Computed values

4H-tin disulfide, [0001]–[1-100] shear strain: +1.8% | rVV10 (remark: without LO-TO splitting) | top zone-centre optical mode: 330 cm⁻¹ [observed: unstrained SnS2 (P-3m1): highest zone-centre phonon 339 cm⁻¹ (single crystal, room-temperature far-infrared reflectivity)]
As4 Cs3 Li1 Si4 Te4 (R3m) | r2SCAN (remark: without LO-TO splitting) | top zone-centre optical mode: 443 cm⁻¹
Ca2Ta2O7 (Cmcm) | r2SCAN (remark: has imaginary modes; without LO-TO splitting) | top zone-centre optical mode: 909 cm⁻¹
Mo1 Zr8 (I4/mmm) | r2SCAN (remark: without LO-TO splitting) | top zone-centre optical mode: 184 cm⁻¹
NaN3 (R-3m) | r2SCAN (remark: without LO-TO splitting) | top zone-centre optical mode: 2195 cm⁻¹
Mg3ZnO4 (Pmmm) | PBEsol (remark: without LO-TO splitting) | top zone-centre optical mode: 565 cm⁻¹
AsP5 (Cm) | PET-MAD-S 1.6+D3(BJ) (machine-learned potential) (remark: without LO-TO splitting) | top zone-centre optical mode: 435 cm⁻¹
Cu1 O9 Sr3 Ta2 (C2/m) | r2SCAN (remark: has imaginary modes; without LO-TO splitting) | top zone-centre optical mode: 872 cm⁻¹
kalicinite (potassium bicarbonate) | r2SCAN+rVV10 (remark: without LO-TO splitting) | top zone-centre optical mode: 2980 cm⁻¹
Al1 Cu1 Ru1 (P-3m1) | PBEsol (remark: without LO-TO splitting) | top zone-centre optical mode: 360 cm⁻¹
hexagonal K2SiF6 (P63mc) | r2SCAN (remark: without LO-TO splitting) | top zone-centre optical mode: 796 cm⁻¹ [observed: K2SiF6 (cubic, Fm-3m): highest zone-centre phonon 722 cm⁻¹ (powder, infrared and INS)]
Ag1 As1 F7 (Pnma) | r2SCAN (remark: has imaginary modes; without LO-TO splitting) | top zone-centre optical mode: 742 cm⁻¹